DFT results

| crystal | symmetry | expt. | functional | mean coefficient of linear thermal expansion at T = 300 K [ppm/°C] | average Grüneisen parameter at 300 K | C_P(T = 300 K) [J/(mol K)] | S_298.15 [J/(mol K)] |
|---|---|---|---|---|---|---|---|
| aluminum diboride (AlB2) | #191 | heat capacity = 43.64 J/(mol K) (298.15 K), standard entropy = 34.73 J/(mol K) (298.15 K) | GGA-PBEsol | 9.255 | 1.628 | 48.78 | 35.94 |
| rock-salt magnesium oxide (MgO) | - | linear thermal expansion coefficient = 13.5 10⁻⁶/K (approximate), Grüneisen parameter = 1.52 (thermodynamic properties analysis), heat capacity = 37.8 J/(mol K), standard entropy = 26.94 J/(mol K) (298.15 K) | PET-OMAD-S (machine-learned potential) | 11.02 | 1.615 | 37.94 | 27.70 |
| fcc gold (Au) | - | linear thermal expansion coefficient = 14.2 10⁻⁶/K (at STP), Grüneisen parameter = 2.9 (fcc, from thermal expansion, bulk modulus and heat capacity), heat capacity = 25.4 J/(mol K) (293 K), standard entropy = 47.4 J/(mol K) (298.15 K, evaluated compilation) | GGA-PBEsol | 14.55 | 3.170 | 25.72 | 47.99 |
| Hf3TaC4 | #221 | - | PET-OMAD-S (machine-learned potential) | 5.980 | 1.725 | 152.00 | 161.76 |
| NaCl-type sodium bromide (NaBr) | - | linear thermal expansion coefficient = 43 10⁻⁶/K (NaCl type), Grüneisen parameter = 1.57 (298 K), heat capacity = 51.38 J/(mol K) (298 K), standard entropy = 86.8 J/(mol K) (298.15 K, evaluated compilation) | PET-OMAD-S (machine-learned potential) | 40.61 | 1.655 | 51.54 | 86.74 |
| BaCd | #221 | - | GGA-PBEsol | 19.29 | 1.197 | 51.56 | 113.06 |
| Y3ScB8 | #191 | - | GGA-PBEsol | 5.972 | 1.228 | 214.1 | 172.6 |
| rock-salt lanthanum antimonide (LaSb) | #225 | - | GGA-PBEsol | 10.13 | 1.446 | 49.38 | 86.12 |